Calculated properties

- Cs2CaI4 (space group I4/mmm, #139): an estimate of Ce³⁺'s light (PBEsol ΔSCF and a learned potential's force constants) predicted full width at half maximum of each of the two Ce³⁺ emission sub-bands at 300 K 166 meV